r²SCAN gives AlSb3O3F6 [R-3] an atomic volume of 14.8 A^3/atom.
HSE06 gives monoclinic KClO3 a calculated direct gap E_g^dir of 7.06 eV. Measurements on it find a band gap of 8.0 eV (reflection and photoemission yield spectra).
r²SCAN gives Ru2Ti3 [I4/mmm] a bulk elastic modulus of 196 GPa.
r²SCAN gives PbGeS3 [P21/c] an E_form of -0.53 eV per atom.
r2SCAN+SOC gives NbCu [P63/mmc] an E_form of 0.56 eV per atom.
MS2 gives a neutral Cs vacancy defect (VCs) in CsH2PO4 [P21/m] (32-atom supercell) a net spin magnetic moment per cell of 1 μ_B and a largest atomic spin magnetic moment of 0.169 μ_B.
PBEsol predicts that TlLiNiF4 [I4mm] has a ρ of 5.409 g/cc, a mean nearest-neighbour distance of 2.051 Å, an a-axis lattice constant of 3.944 Å, a lattice parameter c of 13.66 Å and a mean distance d_avg of the 9 nearest atoms from the Li site of 2.562 Å.
r2SCAN, from the optical spectrum gives Pd5HgIn4 [R-3m] a Drude plasma frequency of 7.47 eV.